First-principles data

compound; symmetry; system; measured; method; mean atomic volume [Å³ per atom]
gallium orthovanadate; No. 74; -; -; r2SCAN; 10.2
Na3Se4V; No. 217; -; -; r2SCAN; 24.7
AlClSe; No. 58; -; -; r²SCAN+rVV10; 25.5
AgGaSn; R3m; -; -; PBEsol; 20.6
AgF6Ti; No. 5; -; AgF6Ti (P-1): volume 14.10 Å³/atom (diffraction); r²SCAN+U; 14.9
Br3InK2; No. 139; -; -; vdW-DF-cx; 35.5
ordered K0.5Na0.5W2O6; No. 123; -; -; r2SCAN; 12.6
B2HgTe4; No. 82; -; -; r2SCAN; 26.2
sodium yttrium sulfide; No. 166; -; volume 22.49 Å³/atom (302 K, diffraction); PBE; 22.9
L10 AuFe; -; -; -; r2SCAN; 15.1
AgClS3Sb2; No. 11; -; -; r²SCAN+rVV10; 23.7
potassium magnesium hydride; No. 221; ε_[111] = -0.75%, uniaxial; unstrained KMgH3 (Pm-3m): volume 13.04 Å³/atom (diffraction); PET-MAD-S 1.6 (machine-learned potential); 12.5